Calculated properties

Within r2SCAN, NbW4Cr [No. 123] is found to have an electronic DOS at the Fermi energy of 0.43 per eV per atom. Within r2SCAN+U, VMoO5 [Cm] (at 600 K) is found to have a third- to second-order force ratio F3/F2 in percent at classical thermal displacements of 22, a four-phonon percentage of the total scattering rate of heat-carrying phonons of 17 and a percent of lattice heat conduction due to interband phonon tunneling of 15. Within HSE06, B2 CoFe is found to have a density of states within about 0.2 eV of the Fermi energy of 0.129 states/eV per atom, a spin polarization ratio near the Fermi energy of 78.35 % and a largest local magnetic moment (spin contribution) of 3.337 Bohr magnetons. As measured, it has an ordered moment of 2.8 μB (for Fe, ordered alloy, approximate, neutron diffraction and magnetization). Within r2SCAN, Th2AlSi2 [No. 71] is found to have an unscreened Drude plasma frequency ħω_p of 4.22 eV, a lowest principal unscreened plasma frequency of 3.72 eV, a lowest plasmon frequency of 14.90 eV, a negative of the ratio of the real to the imaginary part of the permittivity at 633 nm of 0.01, a solar absorptance αs (opaque) of 40 % and a T_lum (film thickness 10 nm) of 17 %. The point defect Si_Be in BeZnSi2P4 [No. 82] (in the growth that favours it most) was studied in r2SCAN with HSE06 band edges (remark: further charges may be stable), where its defect formation energy of the +2 charge state for EF at the valence band edge equals -1.41 eV and its defect formation energy of the +1 charge state for EF at the valence band edge equals -0.01 eV. a Zr2AgIn(110) slab [No. 123] (4.4 Å film) was studied in r2SCAN, where its work function equals 3.90 eV. Cr on Zn's site in ZnBe2S3 [Fdd2] (in the growth that favours it most) was studied in r2SCAN with HSE06 band edges, where its defect formation energy E^f for a mid-gap Fermi level equals 1.04 eV. Cs2B4O5(OH)4·H2O [No. 2] was studied in r2SCAN, where its avg. Bader charge (Cs) equals 0.91 e, its avg. Bader charge (H) equals 0.62 e, its avg. Bader charge (B) equals 2.42 e and its avg. Bader charge (O) equals -1.52 e. BaSrIr2 [No. 38] was studied in r2SCAN, where its Im ε_inter at ħω = 3 eV equals 11 and its Im ε_inter at ħω = 5 eV equals 7.2. a Ca2MgS3(10-10) slab [No. 164] (10.1 Å film) was studied in LDA, where its E_vac − E_CBM equals 3.66 eV. Within r2SCAN, SrBi2O3(TeO3) [No. 146] is found to have a 5p orbital population per Te atom (occupied states) of 1.9, a barycentre of the filled part of the Te 5p band referenced to the valence band edge Ev of -4.63 eV, a 2p orbital population per O atom (occupied states) of 5.1 and a barycentre of the filled part of the O 2p band referenced to the valence band edge Ev of -2.64 eV. Within r2SCAN, spinel MgRh2O4 is found to have an effective LO phonon energy ħω_LO of 74 meV. Within r2SCAN+rVV10, a P6/mmm SrAg5 (0001)/F-43m GaAs (110) stack is found to have a shortest nearest-neighbour distance across the interface of 2.52 Å and a potential step due to the interface dipole of -0.99 eV. SiO2 [No. 72] (-3.6% uniaxial strain along [100]) was studied in PET-OMAD-S (machine-learned potential), where its atomic volume equals 12.8 Å3/atom. Experiment gives unstrained SiO2 (P3221) a volume of 12.55 Å³/atom (diffraction). Na3PuBr6 [No. 146] was studied in r2SCAN+rVV10, where its energy above hull (E_hull) equals 24 meV/atom, its cohesive energy per atom equals 3.43 eV per atom, its density ρ equals 4.28 g/cm3 and its formation energy with SOC equals -1.817 eV per atom. MoRuIrSi3 [No. 25] was studied in PET-OMat-S (machine-learned potential), where its atomic volume equals 16.0 Å3/atom. Within r2SCAN, CuFe2S4 [No. 160] is found to have a mh* (ab plane) of 1.1 mₑ and a m*h,∥c of 3.5 mₑ. amorphous Sb24Ge10Se66 was studied in r2SCAN+rVV10 (remark: a learned potential made the glass), where its density ρ equals 4.83 g/cm3. Within r2SCAN, Li2CaGeO4 [I-42m] is found to have a conduction-band effective mass parallel to the ab plane of 0.54 mₑ and an electron effective mass along [001] of 0.42 mₑ. MoSi2N4/PtSe2 bilayer was studied in r2SCAN+rVV10 with HSE06 band edges, where its conduction band offset of MoSi2N4 with respect to PtSe2 equals 0.503 eV. Within r2SCAN+rVV10, FrAgThS3 [No. 63] is found to have a Vzz(Fr) of 16.1 ×10²¹ V/m², an electric field gradient asymmetry η at the francium nucleus of 0.14, a Vzz(Ag) of -3.82 ×10²¹ V/m², an electric field gradient asymmetry η at the silver nucleus of 0.45, a Vzz(Th) of -16.1 ×10²¹ V/m² and an electric field gradient asymmetry η at the thorium nucleus of 0.81. Within PBEsol+DMFT, Ru7Ni3 [No. 187] is found to have a largest screened d-shell local moment in the paramagnetic phase of 0.392 Bohr magnetons and a largest unscreened (instantaneous) d-shell local moment of 1.581 Bohr magnetons. Within r2SCAN, Y4AsP2 [No. 63] is found to have an atomic volume of 24.6 Å3/atom. Rh5NiAl6 [No. 71] was studied in PBEsol (remark: doubtful: the average over energy may be far from the value at the Fermi level itself, and can even change the other way), where its density of states within about 0.4 eV of the Fermi energy equals 0.403 states/eV per atom.